First-principles data

formula  space group  case  theory  remark  result  observed
V4Fe2N  Fd-3m  -  r2SCAN+SOC  -  orbital moments (spins along a, Fe) 0.033 μB  -
Pb3Zn3WO6(PO4)2  P321  -  r²SCAN  -  strongest Raman line 808 cm-1; strongest Raman line percent of area 20; strongest Raman line efficiency 120 ×10⁻⁹ per cm per sr; total Raman efficiency 610 ×10⁻⁹ per cm per sr; mean electronic permittivity 4.02  -
Ti2InC  P63/mmc  -  AM05  -  elastic constant C33 264 GPa; elastic constant C44 94.6 GPa; elastic constant C66 117 GPa  -
LaAgW2O8  P-1  -  r²SCAN  -  hole mass (at 11° from [10−1]) 0.89 m_e; hole mass (at 19° from [1−11]) 2.5 m_e; hole mass (at 9° from [110]) 5.1 m_e  -
BaSrCuO2Se  I4/mmm  -  r²SCAN  -  lowest optical phonon at the zone centre (negative if imaginary) 86.95 cm⁻¹  -
marcasite-type RuTe2  Pnnm  -  r²SCAN  -  volume 23.1 Å³ per atom  volume 22.66 Å³/atom (diffraction)
LaIn2S4  Cmcm  -  r²SCAN  -  mean interband ε2 from 800 to 2500 nm 5.1  -
BaGaSnH  P3m1  hole carriers  r2SCAN+SOC  The undoped crystal's own electrons and holes change the coefficient by 10 μV/K or more up to 10¹⁸ per cm³ at 600 K and up to 10¹⁹ at 900 K, and the second set's often at heavier doping and lower temperature too. Those values hang on the gap, and on giving electrons and holes the same relaxation time. r2SCAN usually makes a gap too narrow. HSE06 gives these bands a gap of 0.69 eV  highest power factor over relaxation time (300 K) 3.3 ×10¹⁰ W/(m K² s); highest power factor over relaxation time (600 K) 15 ×10¹⁰ W/(m K² s); highest power factor over relaxation time (900 K) 35 ×10¹⁰ W/(m K² s)  -
Co20Al3B6  Fm-3m  at 600 K  r²SCAN  -  cubic forces at classical thermal displacements percent of harmonic 23; four phonon percent of heat carrying phonons scattering 7; tunnelling percent of conductivity 11  -
Sr3In2As4  C2/c  absolute temperature 600 K  r2SCAN+rVV10  -  frequency below which heat is carried (50%) 32 cm-1; frequency below which heat is carried (90%) 119 cm-1  -
a-Ge0.29Si0.13Te0.42Se0.16  -  -  r2SCAN+rVV10  a learned potential made the glass  harmonic heat capacity (500 K) 0.268 J/(g K); harmonic heat capacity (600 K) 0.270 J/(g K)  -
Ba8Al  I4/mmm  -  r²SCAN  metallic, and in good metals electrons carry most of the heat  bulk over shear modulus 1.65; longitudinal sound speed 2.14 km/s; transverse sound speed 1.24 km/s; mean sound speed 1.38 km/s; Debye temperature 106 K; minimum lattice thermal conductivity 0.17 W/(m K)  -
rhombohedral LaAlO3 (01-12)/AgCl (100) stack  -  -  r2SCAN+rVV10  -  shortest distance across 2.40 Å  -
ordered Ba2.5Sr2.5Bi3  Amm2  -  r2SCAN+rVV10  -  formation energy -1.12 eV per atom  -
BaAc3Co3NiC8  P41  temperature: 600, bands: hse06, carriers: electrons, doping: 19  strained cells' stresses (r2SCAN+rVV10)  -  longitudinal modulus, as AMSET was given it 210 GPa  -
black P  Cmce  O_{P}  r2SCAN+rVV10 with HSE06 band edges  -  transition level above valence band (0/-1) 0.02 eV; transition level below conduction band (0/-1) 0.38 eV  -
fergusonite LaNbO4  C2/c  La_{Nb}  DD-RSH-CAM  -  transition level above valence band (+2/+1) 1.82 eV; transition level below conduction band (+2/+1) 4.76 eV; transition level above valence band (-1/-2) 2.08 eV; transition level below conduction band (-1/-2) 4.50 eV  -
ordered Ga1.5Al0.5O3  R-3  -  r²SCAN  -  field gradient Vzz (Al) 0.58 ×10²¹ V/m²; field gradient's asymmetry (Al) 0.00; quadrupole coupling size (Al) 2.04 MHz; highest NQR line (Al) 0.613 MHz  -
Ag2TeCl6  R-3  nanosheet, number of layers: 1  rev-vdW-DF2  -  cleavage energy 0.21 J/m²  -
VOF  P21  -  r2SCAN+U and HSE06  -  static dielectric constant 12.0  -
ZrTi2Rh2In3  Amm2  -  r²SCAN  -  states at the Fermi level per eV per atom of its element (Zr 4d) 0.41; states at the Fermi level per eV per atom of its element (Ti 3d) 0.61; states at the Fermi level per eV per atom of its element (Rh 4d) 0.31; states at the Fermi level per eV per atom of its element (In 5s) 0.022; states at the Fermi level per eV per atom of its element (In 5p) 0.16  -
Ba7Zr(BO3)6  R-3  interstitial H, in the growth that favours it most  r2SCAN with HSE06 band edges  -  formation energy with Fermi level in mid gap 1.35 eV  -
ScBiO3  R-3  -  GGA-PBEsol  without LO-TO splitting  highest zone-center phonon frequency 564 cm⁻¹  -
MnRhCoGe  F-43m  -2% [111] uniaxial strain  PBEsol+SOC  -  density of states within about 0.2 eV of the Fermi level 0.303 states/eV per atom; largest spin moment on one atom 3.314 μB; largest orbital moment on one atom, in size 0.037 μB  -
HfZr2Ag  P4/mmm  -  r²SCAN  -  volume 21.4 Å³ per atom  -
K2CuVSe4  Fddd  -  r2SCAN+rVV10  -  electron mass (along a) 1.5 m_e; electron mass (along b) 2.2 m_e; electron mass (along c) 13 m_e  -
C18H14CuN8  P-1  -  r2SCAN+rVV10  -  field gradient Vzz (Cu) -14.0 ×10²¹ V/m²; field gradient's asymmetry (Cu) 0.31; quadrupole coupling size (Cu) 74.2 MHz; highest NQR line (Cu) 37.7 MHz  -
K3PuSb2Se6  C2/m  -  r2SCAN+rVV10  -  energy above hull 15 meV/atom; cohesive energy 3.50 eV/atom; density 5.10 g/cm³; formation energy with spin-orbit coupling -1.127 eV/atom  -
RhPt5  C2/m  -  r²SCAN  -  states at the Fermi level 1.24 per eV per atom  -
ordered Mg0.5Zn0.5O  R-3m  F_{O}  r2SCAN with HSE06 band edges  -  transition level below conduction band (+1/0) 0.02 eV  -
ordered Rb0.5K1.5N2F  Cm  5 GPa  r2SCAN+SOC  -  volume 16.7 Å³ per atom  -
T2-Mo5SiB2(001) surface  -  2 Mo termination above MoB2  r²SCAN  -  work function 4.03 eV  -